At the DFT (LDA) level, the rubidium lead fluoride RbPbF3 (Pm-3m) (at a pressure of 2 GPa) shows a theoretical lowest direct band-gap energy E_dir of 2.214 eV.
At the HSE06@PBE level, InAl2N3 (I-4m2) shows a theoretical lowest direct band-gap energy E_dir of 2.933 eV.
According to HSE06+D3(BJ), argutite (GeO2) has a theoretical lowest direct band-gap energy E_dir of 3.535 eV. Measurements on it find a band gap of 4.68 eV (rutile).
At the r2SCAN+D4 level, CCsN (Amm2) shows a theoretical lowest direct band-gap energy E_dir of 5.656 eV.
At the PBE0 level, MgHgS2 (P-4m2) shows a theoretical lowest direct band-gap energy E_dir of 2.852 eV.
At the PBE+D3 level, zincblende MgSe (F-43m) shows a theoretical lowest direct band-gap energy E_dir of 2.707 eV. Experiment gives MgSe (F-43m) a band gap of 4.05 eV (zinc blende, 300 K).
At the GW (G0W0 from PBE) level, the gallium phosphide GaP ((001) plane strained biaxially by -0.75%) shows a theoretical lowest direct band-gap energy E_dir of 2.837 eV. Experiment gives unstrained GaP (F-43m) a smallest direct gap of 2.76 eV (E0 transition).
At the HSE06@PBE level, Cs2PbSe3 (C2/m) (at 6 GPa) shows a theoretical lowest direct band-gap energy E_dir of 0.733 eV.
According to MS2, a sheet of ZrPtS2Se2 (+4.5% uniaxial strain along a shortest lattice vector, other dimensions held) has a theoretical lowest direct band-gap energy E_dir of 1.372 eV.
At the GFN1-xTB (tight binding) level, BN (P-6m2) ((0001) plane strained biaxially by -1%) shows a theoretical lowest direct band-gap energy E_dir of 4.051 eV. Experiment gives BN (hexagonal (layered), P63/mmc) a smallest direct gap of 6.42 eV (film, 300 K, photocurrent excitation spectroscopy).
At the DFT (LDA) level, wurtzite CdS (P63mc) (at a pressure of 4.5 GPa) shows a theoretical lowest direct band-gap energy E_dir of 1.134 eV. Experiment gives CdS (wurtzite, P63mc) at ambient pressure a band gap of 2.42 eV (at Γ).
According to DFT (PBEsol), tetragonal perovskite BaO3Ti ((100) plane strained biaxially by +1.5%) has a theoretical lowest direct band-gap energy E_dir of 2.238 eV. In experiments on unstrained BaO3Ti (P4mm), the smallest direct gap is 3.05 eV (298 K, optical absorption).
According to HSE06@PBE, the indium aluminum phosphide InAlP2 (P-4m2) (-2.4% uniaxial deformation along [100]) has a theoretical lowest direct band-gap energy E_dir of 2.377 eV. Experiment gives Al0.5In0.5P (alloy, F-43m) a smallest direct gap of 2.69 eV (film, 5 K).
At the HSE06@PBE level, the gallium aluminum nitride GaAlN2 (P3m1) shows a theoretical lowest direct band-gap energy E_dir of 3.986 eV.
According to GW (G0W0 from PBEsol), LiF (Fm-3m) (+2% uniaxial strain along [001]) has a theoretical lowest direct band-gap energy E_dir of 13.41 eV. Experimentally, unstrained LiF (Fm-3m) has a band gap of 13.7 eV (single crystal, direct).
At the GW (G0W0 from PBE) level, cubic BiLi3 (Fm-3m) shows a theoretical lowest direct band-gap energy E_dir of 1.663 eV.